Simulation summary

ZrAu5P (P4/mmm, #123) was studied in WC, where its volume equals 18.4 Å³ per atom.
Within HSE06, BaGa3In (I4mm, #107) is found to have a calculated band gap of 0.00 eV.
Ra2EuTeO6 (Fm-3m, #225) was studied in r2SCAN, where its volume equals 16.4 Å³ per atom.
TiV3C2P2 (P3m1) was studied in PBEsol, where its bulk modulus equals 233 GPa.
Within r2SCAN+rVV10, Rb2CeYSe4 (P2/m, #10) is found to have an energy above hull of 6 meV/atom, a cohesive energy of 4.67 eV/atom and a density of 4.71 g/cm³.
the GaAs1−xSbx (x = 0.0625)/Zn0.25Cd0.75S0.8125Se0.1875 heterojunction (substrate: Ge(110)) was studied in HSE06+SOC, where its hole barrier from the first layer into the second equals 1.328 eV, its calculated first layer's gap equals 1.147 eV and its calculated second layer's gap equals 2.071 eV.
YNbO4 (P2_1/c, #14) was studied in PBEsol, where its lowest optical phonon at the zone centre (negative if imaginary) equals -134.9 cm⁻¹, its mean electronic relative permittivity equals 5.457 and its long-wavelength refractive index (mean over directions) equals 2.336.
Within r2SCAN, BaAl4As2O12 (I4/m, #87) (absolute temperature 300 K) is found to have a median free path (heat carriers) of 50 nm, a median speed (heat carriers) of 3.5 km/s and a median lifetime (heat carriers) of 17 ps.
Within PBEsol, thortveitite-type Sc2Ge2O7 ((100) biaxial strain, ε = -0.75%) is found to have a volume of 12.3 Å³ per atom.
A boron antisite on the aluminum site in Al7BN8 (Cm, #8) (2a (0.52, 0, 0.0)) was studied in r2SCAN with HSE06 band edges (remark: further charges may be stable), where its zero phonon line (electron capture at charge +1) equals 4.04 eV, its relaxation energy (electron capture at charge +1) equals 1.14 eV, its mean phonon energy (electron capture at charge +1) equals 79 meV, its lower bound on the Huang Rhys factor (electron capture at charge +1) equals 14.5, its classical barrier to nonradiative capture (electron capture at charge +1) equals 1.84 eV and its emission peak if radiative (electron capture at charge +1) equals 2.90 eV.
Fe6Ga2C (P4/mmm, #123) was studied in r2SCAN, where its electrons per atom (filled shells, C 2p) equals 3.6 and its band centre from the Fermi level (filled shells, C 2p) equals -5.15 eV.
Cu2Co3Mn3O16 (Cm) was studied in r2SCAN+U, where its electron mass (at 8° from the normal to the bc plane) equals 10 m_e, its electron mass (along b) equals 17 m_e and its electron mass (at 8° from c) equals 21 m_e.
Within r2SCAN+rVV10, NbTe4 (P4/mcc, #124) is found to have an energy of formation of -0.37 eV per atom.
Within HSE06, Sn_Si at the WSi2(110)/Si(111) interface (1.95 x 10^14 cm^-2) (remark: an idealized interface; the same calculation in r2SCAN failed its lab check) is found to have an electron barrier of 0.28 eV and a hole barrier of 0.88 eV.
Within r2SCAN, NaNb3O8 (Pmmn, #59) is found to have a volume of 14.2 Å³ per atom. In the lab, it shows a volume of 14.05 Å³/atom (diffraction).
Within r2SCAN, a fluorine–silicon defect pair (F(O)–Si(Ge)) in α-quartz GeO2 (P3_121, #152) (remark: F_O–Si_Ge(-1) has rearranged away from the named sites) is found to have a transition level above valence band (+1/-1) of 3.53 eV.
Within r2SCAN, cobalt replacing chromium in MoCrC2 (P6_3/mmc, #194) (25% Co-doped) is found to have a lattice constant a of 2.851 Å, a lattice constant c of 10.68 Å, a mean distance from the doped site to its 6 nearest neighbours of 2.017 Å and a change in volume per atom of -0.603 %.
Cu4InP10 (R3m, #160) was studied in r2SCAN, where its volume equals 18.1 Å³ per atom.
Within r2SCAN, Ti2O (Cmcm, #63) is found to have an elastic constant (C44) of 97.4 GPa, an elastic constant (C55) of 75.9 GPa and an elastic constant (C66) of 96.9 GPa.
Within r2SCAN, La3Pt2B2N3 (I4/mmm, #139) is found to have an electrons per atom (filled shells, B 2p) of 2.1, a band centre from the Fermi level (filled shells, B 2p) of -5.27 eV, an electrons per atom (filled shells, N 2p) of 4.0 and a band centre from the Fermi level (filled shells, N 2p) of -3.52 eV.
Within r2SCAN with HSE06 band edges, arsenic replacing oxygen in cubic Sc2O3 (Ia-3, #206) (in the growth environment that most promotes this defect) (remark: further charges may be stable) is found to have a formation energy with Fermi level at valence band top (charge +3) of -3.95 eV, a formation energy with Fermi level at valence band top (charge 0) of 4.74 eV and a formation energy with Fermi level at valence band top (charge -1) of 8.22 eV.
Within r2SCAN, CaHf4S8 (0001) (R-3m, #166) (outermost layer a half layer of Ca, subsurface 4 S) is found to have a tensile surface stress averaged over directions of -0.2 N/m.
Rb2TiSe3 (P-1, #2) was studied in r2SCAN+rVV10 shifted to the HSE06 gap, where its calculated onset above band gap equals 0.13 eV, its onset of direct absorption at 10 per μm equals 3.00 eV, its direct absorption at 589 nm equals 0.00 per μm and its efficiency of an ideal solar cell 0.5 μm thick by direct absorption equals 16.6 %.
Ag2SiO5 (I4_1/a, #88) was studied in r2SCAN, where its density equals 5.29 g/cm³, its energy above competing phases equals 241 meV/atom, its cohesive energy equals 4.05 eV/atom and its states at Fermi level equals 0.16 per eV per atom.
RhPt8 (I4/mmm, #139) (+1.5% strain applied along the [001] axis) was studied in PBEsol+DMFT, where its largest lasting moment of a d shell in the paramagnet equals 0.322 μB, its largest instantaneous moment of a d shell equals 1.310 μB and its mass enhancement of the quasiparticles equals 1.065.
HoFeO3 (Pnma, #62) was studied in r2SCAN (remark: 4f moments left out), where its largest atomic moment equals 3.80 μB, its magnetisation equals 0.00 T and its lead of parallel spins over the best other order equals -280 meV per magnetic atom. Measurements on it find an ordered moment of 7.25 μB (for Ho, 1.25 K) and a saturation magnetisation of 0.00917 T (orthoferrite, weak net moment of canted antiferromagnet).
Within LDA, Ag3BiSe4 (I-42m) is found to have a density of states within about 0.2 eV of the Fermi level of 0.527 states/eV per atom.
KBaPS4 (Pnma, #62) was studied in r2SCAN+rVV10, where its shear modulus equals 9.7 GPa, its Young's modulus equals 25.3 GPa, its Poisson ratio equals 0.30, its density equals 2.91 g/cm³, its hydrostatic bulk modulus equals 18.7 GPa and its universal anisotropy index equals 2.8.
C10H4Br4N2 (Cc, #9) was studied in r2SCAN+rVV10, where its mean Bader charge (C) equals 0.24 e, its mean Bader charge (H) equals 0.11 e, its mean Bader charge (N) equals -1.31 e and its mean Bader charge (Br) equals -0.06 e.
LiH2SI (Pmma, #51) was studied in r2SCAN+rVV10, where its energy of formation equals -0.64 eV per atom.
Zinc replacing cadmium in Rb2MgCdF6 (Fm-3m, #225) (on 1 of 4 sublattice sites) was studied in DD-PBE0, where its calculated widest gap near the Fermi level equals 10.60 eV and its calculated gap between filled and empty levels equals 10.60 eV.
S0.53Ge0.35Sn0.12 glass was studied in r2SCAN+rVV10 (remark: a learned potential made the glass), where its density equals 3.81 g/cm³.